First-principles data

Hf2Zr2C3O (R-3m) by r2SCAN => stiffness matrix element C11 455 GPa, stiffness matrix element C12 109 GPa, stiffness matrix element C13 125 GPa, stiffness matrix element C33 404 GPa, stiffness matrix element C44 153 GPa, stiffness matrix element C14 -9.5 GPa
Ta4NbC4 (I4/m), (001) surface, 8.9 Å film by LDA => WF 3.77 eV
HfCuGe (No. 139) by r2SCAN => stiffness matrix element C11 247 GPa, stiffness matrix element C12 116 GPa, stiffness matrix element C13 79.3 GPa, stiffness matrix element C33 287 GPa, stiffness matrix element C44 72.6 GPa, stiffness matrix element C66 138 GPa
TiTa4S10 (No. 160) by r²SCAN+rVV10 => g(EF) 0.55 per eV per atom
Zn2GeAs4 (No. 62), temp. 300 K by r2SCAN => κph 4.8 W/mK, κL (isotopically pure) 4.9 W/mK, lattice thermal conductivity of a polycrystal with 100 nm grains 2.5 W/mK, phonon thermal diffusivity 2.7 mm²/s, constant-volume heat capacity 1.80 MJ/(m³ K), anharmonic phonon linewidth as a percentage of phonon frequency (weighted by heat capacity) 1.5
Ba2NiPd3Sn4 (P-4m2) by r2SCAN => DOS at the Fermi level (SOC included) 0.58 per eV per atom
W2RuAl (No. 139) by PBEsol+DMFT => largest screened d-shell local moment in the paramagnetic phase 0.135 μ_B, maximum instantaneous local moment of a d shell 1.489 μ_B, quasiparticle mass enhancement 1.094
Mg2ZnO3 (No. 36), temp. 600 K by r2SCAN => intragranular κ_lat along the a axis (grain size 100 nm) 7.1 W/mK, phonon thermal conductivity in the b direction inside one 100 nm grain 7.4 W/mK, κL along c in a single 100 nm grain 12 W/mK
Ti6GaN, (11-20)-cut slab, thickness: approx. 12 Å, indexing: ordered cell, substitution: Hf for outermost Ti by optB88-vdW => DOS near EF (about ±0.2 eV) 1.184 states/eV per atom
gamma′-Ni3Al (Pm-3m), (311) surface, 5.3 Å film by LDA => WF 4.66 eV
orthorhombic Sb2Se3 (100)/tetragonal AlInP2 (100) [zincblende (110)] by r²SCAN+rVV10 with HSE06 band edges => valence band offset Ev(Sb2Se3) − Ev(AlInP2) -0.233 eV, conduction band offset Ec(Sb2Se3) − Ec(AlInP2) -1.08 eV
scheelite-type lutetium orthovanadate (No. 88), -2.4% (110) biaxial strain by r2SCAN (remark: without LO-TO splitting) => maximum zone-center phonon frequency (no LO-TO splitting) 867 cm⁻¹; vs measured: unstrained LuVO4 (I41/a): highest zone-centre phonon 830 cm⁻¹ (Raman)
Mg4Ti3VN8 (R-3m) by PBEsol+DMFT at 600 K => magnetic-ion share of the DMFT DOS at the gap edge where that share is smaller (0 if gapless or if a wide band sets the gap) 0.00 %
VMn4Ga3 (No. 123) by r2SCAN => volume dependence of the magnetic moment, ∂ln m/∂ln V 0.85, bulk modulus −V(∂P/∂V) 92.6 GPa
β-CsBiS2 (P21/c) by HSE06 => calculated smallest direct band-gap energy Eg,dir 2.53 eV, calculated fundamental gap including spin–orbit effects 2.10 eV, calculated SOC-corrected minimum direct gap 2.28 eV; vs measured: band gap 1.43 eV (β, CsSbS2 type)
hexagonal TaS2 (0001) deposited on rhombohedral LaCuO2 (01-12) by r²SCAN+rVV10 (remark: this method failed a lab check: work of separation) => interfacial work of separation 0.61 J m-2
Sc2NiAg (No. 123) by r2SCAN => electron-phonon coupling strength 0.50, percentage of the electron-phonon coupling constant λ from the three lowest branches 52 %, superconducting Tc 0.79 K, Tc^aniso 0.99 K, Tc^McMillan 0.93 K, Tc^AD 0.95 K
C12H32Br2CuO10 (P-1) by r²SCAN+rVV10 => average Cu Bader charge 1.01 e, average H Bader charge 0.19 e, average C Bader charge 0.49 e, average O Bader charge -1.18 e, average Br Bader charge -0.59 e
BaSrFeO4 (No. 63) by r²SCAN+U (remark: has imaginary modes; without LO-TO splitting) => maximum zone-center phonon frequency (no LO-TO splitting) 502 cm⁻¹
MoNS (R-3m) by r²SCAN+rVV10 => B0 82 GPa
hcp silver (No. 194) by r2SCAN => reflectance at a wavelength of 450 nm 89 %, reflectance at a wavelength of 550 nm 92 %, reflectance at a wavelength of 633 nm 93 %, reflectance at a wavelength of 650 nm 93 %
Hf2Zn3Al3 (Pmmm) by PBEsol (remark: without LO-TO splitting) => maximum zone-center phonon frequency (no LO-TO splitting) 336 cm⁻¹
Ag3CdCl8 (No. 12) by r²SCAN+rVV10 => n(Ag 4d) per atom summed over filled states 9.5, normalized first moment of the occupied Ag 4d projected density of states about EF -3.51 eV, n(Cd 4d) per atom summed over filled states 10, normalized first moment of the occupied Cd 4d projected density of states about EF -7.45 eV, n(Cl 3p) per atom summed over filled states 5.5, normalized first moment of the occupied Cl 3p projected density of states about EF -2.67 eV
Mn4Nb2O9 (Cc) by r²SCAN+U => E_form -2.51 eV atom⁻¹